Simulation summary

compound, symmetry, system, functional, result, observed
ordered Mg0.5Zn0.5Se, P-4m2, "gallium atom occupying a magnesium lattice site, substitution level 1/8", PBE, unit-cell parameter a 4.144 Å; c lattice constant 5.909 Å; mean distance between the dopant and its 4 nearest neighbours 2.619 Å; ΔV/V (per-atom volumes) 0.717 %, -
PtS, P42/mmc, -, r2SCAN, unit-cell parameter a 3.496 Å; c lattice constant 6.111 Å; crystal density 10.10 g cm⁻³; average nearest-neighbor distance 2.322 Å; shortest center-to-vertex distance in the Pt coordination polyhedron 2.322 Å; longest Pt bond length in the first coordination shell 2.322 Å, "a = 3.47, c = 6.11 Å (cooperite, 298 K, X-ray diffraction), density = 10.25 g/cm³"
BaAlGe, P-6m2, -, PBEsol, unit-cell parameter a 4.334 Å; c lattice constant 5.066 Å; crystal density 4.773 g cm⁻³; average nearest-neighbor distance 2.855 Å, "a = 4.351, c = 5.14 Å (experimental lattice constant quoted from Evans et al.)"
CaF2 (calcium fluoride), Fm-3m, -, PBEsol, unit-cell parameter a 5.425 Å; crystal density 3.248 g cm⁻³; average nearest-neighbor distance 2.349 Å; shortest center-to-vertex distance in the F coordination polyhedron 2.349 Å; longest F bond length in the first coordination shell 2.349 Å, "a = 5.46 Å (cubic), density = 3.2 g/cm³ (fluorite, colorless)"
chalcopyrite CuGaSe2, I-42d, -, PBEsol, unit-cell parameter a 5.575 Å; c lattice constant 11.08 Å; crystal density 5.616 g cm⁻³; average nearest-neighbor distance 2.397 Å; average distance from Ga to its 4 nearest neighbors 2.434 Å, "a = 5.618 Å, density = 5.57 g/cm³ (chalcopyrite, X-ray density, X-ray diffraction)"
NbWMo2, Cmmm, -, PBEsol, unit-cell parameter a 3.163 Å; unit-cell edge length b 4.489 Å; c lattice constant 8.964 Å; crystal density 12.23 g cm⁻³; average nearest-neighbor distance 2.714 Å, -
VNbCN, P3m1, -, PBEsol, unit-cell parameter a 2.921 Å; c lattice constant 5.221 Å; crystal density 7.311 g cm⁻³; average nearest-neighbor distance 2.102 Å, -
ordered In0.5Ga0.5Te, -, "2D form, bilayer, one layer rotated by 180°, Te directly above In", PBE+D3(BJ), unit-cell parameter a 4.188 Å; average nearest-neighbor distance 2.697 Å; vertical height h between the lowest and highest atoms 13.94 Å; center-to-center interlayer distance 8.609 Å, -
Al2AsSb, P-4m2, +1% biaxial strain in the (001) plane, PBEsol, unit-cell parameter a 4.225 Å; c lattice constant 5.861 Å; crystal density 3.979 g cm⁻³; average nearest-neighbor distance 2.541 Å; shortest center-to-vertex distance in the Al coordination polyhedron 2.510 Å; longest Al bond length in the first coordination shell 2.635 Å, -
Sc2GaN3, P-3m1, -, PBEsol, unit-cell parameter a 3.124 Å; c lattice constant 7.491 Å; crystal density 5.289 g cm⁻³; average nearest-neighbor distance 2.183 Å; closest atom–atom distance 2.156 Å, -
GaAl2P2Sb, P3m1, +2% uniaxial deformation along [0001], PBEsol, unit-cell parameter a 4.000 Å; c lattice constant 10.06 Å; crystal density 3.661 g cm⁻³; average nearest-neighbor distance 2.424 Å; shortest center-to-vertex distance in the P coordination polyhedron 2.374 Å; longest P bond length in the first coordination shell 2.430 Å, -
antifluorite lithium sulfide, Fm-3m, -3% uniaxial deformation along [111], PBEsol, unit-cell parameter a 5.621 Å; crystal density 1.719 g cm⁻³; average nearest-neighbor distance 2.395 Å; shortest center-to-vertex distance in the Li coordination polyhedron 2.395 Å; longest Li bond length in the first coordination shell 2.447 Å; mean strain normal to the load axis 0.593 %, "unstrained Li2S (Fm-3m): density = 1.64 g/cm³; unstrained Li2S (cF12, Fm-3m): a = 5.72 Å"
YGa2, P6/mmm, -0.75% isotropic strain within the (11-20) plane, PBEsol, unit-cell parameter a 4.141 Å; c lattice constant 4.016 Å; crystal density 6.322 g cm⁻³; average nearest-neighbor distance 2.633 Å; shortest center-to-vertex distance in the Ga coordination polyhedron 2.392 Å; longest Ga bond length in the first coordination shell 2.400 Å, "unstrained YGa2 (P6/mmm): a = 4.2, c = 4.1 Å"
LiIr, P-6m2, -, PBEsol, unit-cell parameter a 2.639 Å; c lattice constant 4.364 Å; crystal density 12.57 g cm⁻³; average nearest-neighbor distance 2.639 Å, "a = 2.649, c = 4.397 Å (diffraction)"
ordered Ta1.5Nb0.5O5, Pmm2, -, PBE, unit-cell parameter a 3.858 Å; unit-cell edge length b 7.421 Å; c lattice constant 6.234 Å, -
GeSiC2, R3m, +0.8% biaxial strain in the (0001) plane, PBEsol, unit-cell parameter a 3.173 Å; c lattice constant 16.13 Å; crystal density 4.417 g cm⁻³; average nearest-neighbor distance 1.772 Å; shortest center-to-vertex distance in the Ge coordination polyhedron 1.978 Å; longest Ge bond length in the first coordination shell 1.978 Å, -
InGaPAs, P3m1, -, PBEsol, unit-cell parameter a 4.068 Å; c lattice constant 6.705 Å; crystal density 5.019 g cm⁻³; average nearest-neighbor distance 2.431 Å, -
ordered Mg0.5Cd0.5Te, P-4m2, -, PBEsol, unit-cell parameter a 4.583 Å; c lattice constant 6.437 Å; crystal density 4.815 g cm⁻³; average nearest-neighbor distance 2.793 Å, -
perovskite potassium tantalate, -, -, r2SCAN, unit-cell parameter a 3.996 Å; crystal density 6.976 g cm⁻³; average nearest-neighbor distance 2.163 Å; shortest center-to-vertex distance in the K coordination polyhedron 2.826 Å; longest K bond length in the first coordination shell 2.826 Å, "a = 3.989 Å (perovskite), density = 7.012 g/cm³ (cubic perovskite)"
TiO2-II, Pbcn, -, LDA, unit-cell parameter a 4.505 Å; unit-cell edge length b 5.446 Å; c lattice constant 4.853 Å; crystal density 4.455 g cm⁻³; average nearest-neighbor distance 1.863 Å; closest atom–atom distance 1.863 Å, "a = 4.531, b = 5.501, c = 4.906 Å (powder, on the paper's own axes), density = 4350 kg/m³ (α-PbO2 type, theoretical density from unit cell)"
K2S (potassium sulfide), Fm-3m, at 8 gigapascals, PBEsol, unit-cell parameter a 6.766 Å; crystal density 2.364 g cm⁻³; average nearest-neighbor distance 2.930 Å; shortest center-to-vertex distance in the K coordination polyhedron 2.930 Å; longest K bond length in the first coordination shell 2.930 Å; volumetric strain -20.73 %, "K2S (anti-fluorite, Fm-3m) at ambient pressure: a = 7.406 Å (298 K); K2S (fluorite, Fm-3m) at ambient pressure: density = 1.8 g/cm³ (X-ray)"
AgCd, Pm-3m, +2.4% uniaxial strain along [111], r2SCAN, unit-cell parameter a 3.354 Å; crystal density 9.698 g cm⁻³; average nearest-neighbor distance 2.885 Å; shortest center-to-vertex distance in the Ag coordination polyhedron 2.885 Å; longest Ag bond length in the first coordination shell 2.965 Å; mean strain normal to the load axis -0.747 %, "unstrained AgCd (β' (B2), Pm-3m): a = 3.332 Å (stable below 210 °C)"
Ga4TeSe2S, P3m1, "iodine atom occupying a tellurium lattice site, substitution level 1/4", PBE+D3(BJ), unit-cell parameter a 3.824 Å; c lattice constant 16.00 Å; ΔV/V (per-atom volumes) -0.220 %, -
CsRbSnF6, P3m1, -, PBEsol, unit-cell parameter a 6.182 Å; c lattice constant 4.921 Å; crystal density 4.599 g cm⁻³; average nearest-neighbor distance 2.218 Å; closest atom–atom distance 1.987 Å, -